DFT (r2SCAN) gives a (1 1 0) slab of W<sub>3</sub>GeSi<sub>5</sub> (I4mm) (thickness t = 4.6 Å) a mean nearest-neighbour distance of 2.527 Å, a z<sub>max</sub> − z<sub>min</sub> of the slab's atomic positions of 3.005 Å and a shortest interatomic distance of 2.503 Å.
r²SCAN+rVV10 predicts that YBiOS<sub>2</sub> (P4/nmm) has an energy spacing of the two uppermost valence bands of 0.00 eV.
SevenNet-0 (machine-learned potential) predicts that Al<sub>2</sub>Si<sub>2</sub>O<sub>7</sub> (P2<sub>1</sub>/m) has an enthalpy of formation of -2.80 eV/atom. Measurements on Al2Si2O7 (phase not stated) find a formation enthalpy of -767.5 kcal/mol, or -3.026 eV/atom (298 K).
hybrid DFT (HSE06) predicts that PbHgNpCl<sub>6</sub> (P-31c) has a calculated E<sub>g</sub> of 1.41 eV.
DFT (r2SCAN) gives Pd<sub>5</sub>ZnAs (P4/mmm) a CIE 1976 lightness of 82, a CIE a* of -1, a CIELAB b* of 2 and a CIELAB chroma of 2.
DFT (r2SCAN) predicts that Pd (Fm-3m) has a cell volume per atom of 15.0 Å³ per atom. In experiments on it, the volume is 14.71 Å³/atom (diffraction).
DFT (r2SCAN) predicts that CuAgAl (P2<sub>1</sub>/m) has an unscreened Drude ħω_p of 7.52 eV, a lowest principal unscreened plasma frequency of 6.86 eV, a lowest plasmon frequency of 13.03 eV, a negative of the ratio of the real to the imaginary part of the permittivity at 633 nm of 0.57, a solar energy absorption of an opaque layer of 29 % and a luminous transmittance T<sub>lum</sub> for a 10 nm thin film of 33 %.
DFT (r2SCAN) gives CsNpAgS3 (Cmcm) (+1.2% biaxial strain in the (001) plane) a magnetic moment per atom of 0.50 μB/atom.